Calculated properties

Measurements on the (110) surface of GaP (F-43m) find a surface ionisation energy of 5.95 eV ((110) face) and a surface electron affinity of 3.45 eV (single crystal, (110) face, cleaved surface, approximate preliminary value, photoemission). The (110) surface of zinc-blende GaP [F-43m] was studied in band alignment in G0W0 (on r2SCAN's bands), where its surface G0W0 ionization potential equals 6.14 eV and its surface electron affinity from one-shot GW equals 3.75 eV.

The (3 1 0) surface of tetragonal barium calcium titanium oxide Ba<sub>3</sub>CaTi<sub>4</sub>O<sub>12</sub> [I4mm, #107] was studied in band alignment in G0W0 (on r2SCAN's bands), where its surface G0W0 ionization potential equals 6.64 eV and its EA (G0W0, most stable surface) equals 2.92 eV.

The (0 0 1) surface of monoclinic titanium tungsten oxide Ti<sub>6</sub>WO<sub>15</sub> [P2<sub>1</sub>/m, #11] was studied in band alignment in G0W0 (on r2SCAN's bands), where its surface G0W0 ionization potential equals 9.84 eV and its surface electron affinity from one-shot GW equals 6.99 eV.